Calculated properties

Q: What does DFT (r2SCAN) give for LaAg3 (space group P63/mmc)?
A: The enthalpy of formation is -0.19 eV/atom.

Q: What does DFT (PBEsol) give for VMoO5 (space group P4/n)?
A: The atomic volume is 13.7 Å3/atom.
As measured, it has a volume of 13.30 Å³/atom (diffraction).

Q: What does r²SCAN with HSE06 band edges give for fluorine incorporated on the sulfur sublattice (FS) in CuNiSbS3 (space group P2_12_12_1, no. 19) (site 4a: 0.21 0.13 0.91)?
A: The (1+/0) CTL above the VBM is 0.73 eV, the (1+/0) CTL below the CBM is 0.69 eV, the (0/1−) CTL above the VBM is 1.19 eV and the (0/1−) CTL below the CBM is 0.23 eV.

Q: What does r²SCAN+rVV10 shifted to the HSE06 gap give for TlErGeBr6 (space group P312, no. 149)?
A: The refractive index in the long-wavelength limit is 2.07, the clamped-ion dielectric permittivity ε(∞) is 4.29, the index of refraction at 589 nm is 2.16, the optical anisotropy Δn in the long-wavelength limit is 0.030, the double refraction for 589 nm light is 0.038 and the Abbe's number is 16.

Task: estimate the DFT (r2SCAN) result for ordered Mg0.5Zn1.5PtSi (space group P3m1, no. 156).
Answer: optical reflectivity R at 450 nm 54 %, optical reflectivity R at 550 nm 48 %, optical reflectivity R at 633 nm 46 % and optical reflectivity R at 650 nm 46 %

Task: estimate the DFT (r2SCAN) result for Na4BeP2 (space group R-3m).
Answer: energy above hull (E_hull) 9 meV per atom, E_coh 2.64 eV/atom and calculated density 1.66 g cm⁻³

Q: What does DFT (r2SCAN) give for CaPt2Ge2 (space group P4/nmm, no. 129)?
A: The 3d-projected local density of states at the Fermi level per eV per calcium atom is 0.31, the 5d-projected local density of states at the Fermi level per eV per platinum atom is 0.35, the 4s-projected local density of states at the Fermi level per eV per germanium atom is 0.050 and the 4p-projected local density of states at the Fermi level per eV per germanium atom is 0.39.

Task: estimate the r²SCAN+rVV10 shifted to the HSE06 gap result for PbGa2PaBr8 (space group P2/m, no. 10).
Answer: refractive index in the long-wavelength limit 1.97, clamped-ion dielectric permittivity ε(∞) 3.89, index of refraction at 589 nm 2.03, optical anisotropy Δn in the long-wavelength limit 0.116, double refraction for 589 nm light 0.132 and Abbe's number 22

Task: estimate the r²SCAN+rVV10 result for a monoclinic TiS3(001)/cubic BaSnO3(110) stack.
Answer: work of separation 0.433 J/m², shortest interatomic distance across the interface 2.91 angstrom and interface dipole -0.243 eV

Task: estimate the DFT (r2SCAN) result for Nb5Pt4Au (space group P4/mmm, no. 123).
Answer: average Bader volume per Nb atom 13.5 Å³, average Bader volume per Pt atom 19.1 Å³ and average Bader volume per Au atom 19.8 Å³

Task: estimate the DFT (r2SCAN) result for TaMn2FeC (space group P4/mmm, no. 123).
Answer: atomic volume 11.2 Å3/atom

Q: What does hybrid DFT (HSE06) give for MnAu5Sb (space group P4/mmm, no. 123)?
A: The magnetization M is 0.66 μB/atom.

Q: What does DFT (r2SCAN) give for GaTiTaO6 (space group P42nm)?
A: The energy above hull (E_hull) is 24 meV per atom, the E_coh is 6.49 eV/atom, the calculated density is 6.81 g cm⁻³ and the formation energy with SOC is -2.875 eV/atom.

Q: What does HSE06+SOC give for mobile electrons in La3Au3Sb4 (space group I-43d, no. 220)?
A: The Seebeck coefficient (1e+18 cm⁻³ doping, 300 K) is -393 μV/K, the Seebeck coefficient (1e+19 cm⁻³ doping, 300 K) is -205 μV/K, the Seebeck coefficient (1e+20 cm⁻³ doping, 300 K) is -78 μV/K and the Seebeck coefficient (1e+21 cm⁻³ doping, 300 K) is -35 μV/K.

Q: What does mBEEF give for Ni3AuSn2 (space group P6/mmm) (P6/mmm order with 67% unlike pairs)?
A: The calculated E_gap is 0.00 eV.

Task: estimate the DFT (r2SCAN) result for Ir2FeAl (space group P4/mmm, no. 123).
Answer: enthalpy of formation -0.63 eV/atom

Q: What does DFT (r2SCAN) give for Zr2GaBi3 (space group P-4m2, no. 115)?
A: The real part of the relative permittivity at 633 nm is 14 and the imaginary part of the relative permittivity at 633 nm is 20.

Q: What does DFT (r2SCAN) give for La3Rh4Zn4 (space group Immm, no. 71)?
A: The unscreened free-carrier plasma energy ħω_p is 3.47 eV, the lowest principal unscreened plasma frequency is 2.56 eV, the lowest plasmon energy ħω_pl is 12.61 eV, the −ε1/ε2 at 633 nm is 0.13, the solar absorptance of an opaque sample is 38 % and the daylight transmittance of a 10 nm film is 18 %.

Q: What does DFT (r2SCAN) give for Mg6Ag5Al (space group Immm, no. 71)?
A: The imaginary part of the dielectric constant due to interband transitions at 3 eV is 4.9 and the imaginary part of the dielectric constant due to interband transitions at 5 eV is 1.9.

Q: What does DFT (r2SCAN) give for Y6PdZn5 (space group Immm) (remark: metallic, and in good metals electrons carry most of the heat)?
A: The bulk modulus divided by modulus of rigidity is 1.92, the longitudinal speed of sound is 4.45 km/s, the S-wave velocity VS is 2.46 km/s, the mean sound velocity vm is 2.75 km/s, the Debye temperature (ΘD) is 290 K and the κL,min is 0.66 W m⁻¹ K⁻¹.

Task: estimate the PBEsol+DMFT result for Sc3MnIn2 (space group P4/mmm, no. 123).
Answer: maximum long-time d-shell magnetic moment in the paramagnetic phase 1.417 Bohr magnetons, largest unscreened (instantaneous) d-shell local moment 2.339 Bohr magnetons and m*/m_band 1.776

Q: What does DFT (r2SCAN) give for quaternary Heusler MnCoNiSn?
A: The bare plasma frequency ωpl is 5.82 eV, the root-mean-square Fermi velocity is 8.90 ×10⁵ m/s, the ρλ is 15.0 ×10⁻¹⁶ Ω m² and the spin polarization P of the electric current is 99 %.

Task: estimate the r²SCAN+U result for a disordered solid solution of YTi0.25Cr0.75O3 (space group Pnma, no. 62).
Answer: enthalpy of formation -3.31 eV/atom

Q: What does r²SCAN+rVV10 give for Ag(001)/CaO(001) (remark: this method failed a lab check: a work of adhesion's change between two substrates)?
A: The work of separation is 0.690 J/m², the Wad (capped at 2γ_metal) is 0.692 J/m² and the wetting angle θ is 118 degrees.